* parawollastonite (CaSiO3), O(i): r2SCAN with HSE06 band edges zero phonon line (electron capture at charge 0) 3.59 eV
* molybdenum aluminum boride Mo2AlB2 (P4/mbm): r2SCAN plasma frequency 4.49 eV, rms Fermi velocity 4.31 ×10⁵ m/s, resistivity times mean free path 11.7 ×10⁻¹⁶ Ω m², lowest plasma frequency 3.78 eV, highest plasma frequency 5.64 eV, resistivity times mean free path along best axis 8.01 ×10⁻¹⁶ Ω m²
* yttrium cobalt palladium antimonide Y4CoPd3Sb4 (P-43m): r2SCAN+rVV10 volume 22.9 Å³/atom
* BaPb3Br4F4 (P4mm): r2SCAN field gradient Vzz (Ba) 1.78 ×10²¹ V/m², field gradient's asymmetry (Ba) 0.00, quadrupole coupling size (Ba) 10.1 MHz, highest NQR line (Ba) 5.07 MHz
* La5Pb3 intermetallic (P63/mcm), (10-11) surface, La-terminated, with Pb beneath: r2SCAN surface energy 0.84 J/m2
* Y3Cu2Pd2Ga4 intermetallic (Cm), (001) in-plane biaxial strain of +1.5%: SevenNet-0 (machine-learned potential) energy relative to the unstrained cell 1.805 meV/atom, mean in-plane stress, positive in tension 1.032 GPa
* potassium copper sulfide KCuS (Pnma), Mn(Cu), under the most favorable growth conditions for the defect: r2SCAN+rVV10 with HSE06 band edges formation energy with Fermi level at valence band top (charge 0) 1.86 eV
* BiCu3O2(SeO3)2Br (Pmmn): r2SCAN+rVV10 layer electron affinity 4.42 eV, layer net moment 3 μB per formula unit, layer thickness between outermost nuclei 6.01 Å, layer spacing in the crystal 7.22 Å, shortest contact between layers 2.77 Å
* Zn2SiO4-II: r2SCAN volume 11.3 Å³/atom; vs expt.: Zn2SiO4 (R-3): volume = 12.52 Å³/atom (diffraction)
* Gd on Ga2AsP(001): r2SCAN with HSE06 band edges (remark: this method failed a lab check: a barrier's change between two contacts on one III–V crystal; this method failed a lab check: a barrier's change between two nitrides or other such compounds on Si or Ge; 4f levels left out) hole barrier 1.20 eV
* tungsten ruthenium silicide WRuSi (Pnma), (112) surface: r2SCAN surface energy 2.26 J/m2
* MnAu4Ga intermetallic (P-1): r2SCAN formation energy -0.18 eV/atom